| Compound | Symmetry | Case | Theory | Formation energy [eV/atom] | experiment |
|---|---|---|---|---|---|
| Y<sub>7</sub>Te<sub>8</sub>I<sub>5</sub> | Cm | - | r2SCAN+rVV10 | -1.6 | - |
| SrCaSi2N4 | P2221 | - | r²SCAN | -1.4 | - |
| Bi2BrCl5 | Cm | - | GGA-PBE | -1.0 | - |
| RhZrTe | F-43m | - | GGA-PBE | -0.6 | - |
| rhombohedral barium hexafluorostannate | R-3, no. 148 | - | GGA-PBE | -3.1 | - |
| Pt<sub>2</sub>Te<sub>3</sub> | R-3m | - | GGA-PBE | -0.4 | - |
| CsCaBr<sub>3</sub> | Pnma | - | r2SCAN+rVV10 | -2.3 | - |
| Zn<sub>2</sub>P<sub>2</sub>Se<sub>6</sub> | P-31c | - | r2SCAN+rVV10 | -0.4 | - |
| TiOBr | Pmmn | 2D form, 1-layer-thick film | rev-vdW-DF2 | -2.4 | - |
| ZrGa | I4<sub>1</sub>/amd | - | r²SCAN | 0.1 | - |
| Ni<sub>2</sub>Ir<sub>3</sub>Cu<sub>5</sub> | P-4 | - | GGA-PBE | 0.1 | - |
| BaAgTeCl | P4/nmm | - | r2SCAN+rVV10 | -1.7 | - |
| Sr<sub>2</sub>PdSe<sub>3</sub> | Immm | - | r²SCAN | -1.6 | - |
| NaBi<sub>3</sub>O<sub>4</sub>I<sub>2</sub> | Amm2 | - | r²SCAN | -1.3 | - |
| PbBi<sub>2</sub>O<sub>4</sub>Br<sub>2</sub> | Ccce | - | r2SCAN+rVV10 | -1.2 | - |
| Ga2Ti2V2N3 | P-3m1 | - | r²SCAN | -1.2 | - |
| Y<sub>2</sub>Zr<sub>5</sub>O<sub>13</sub> | P1 | - | GGA-PBE | -3.5 | - |
| chalcopyrite LiGaTe2 | I-42d | - | LDA | -0.6 | - |
| SrAlPbH | P-3m1 | - | r2SCANh | -0.5 | - |
| Li<sub>3</sub>TiCl<sub>6</sub> | P2/m | - | r²SCAN | -2.0 | - |
| Na<sub>2</sub>ZnWO<sub>5</sub> | P4/nmm | - | r²SCAN | -2.1 | - |
| Mg<sub>3</sub>Pd<sub>4</sub>Tl | Im-3m | - | r²SCAN | -0.6 | - |
| LiSi | I4<sub>1</sub>/a | - | r²SCAN | -0.2 | formation enthalpy -36.61 kJ/mol (powder, 298 K) |
| Cu<sub>3</sub>Te<sub>2</sub>Se | Cmcm | - | r2SCAN+rVV10 | -0.1 | - |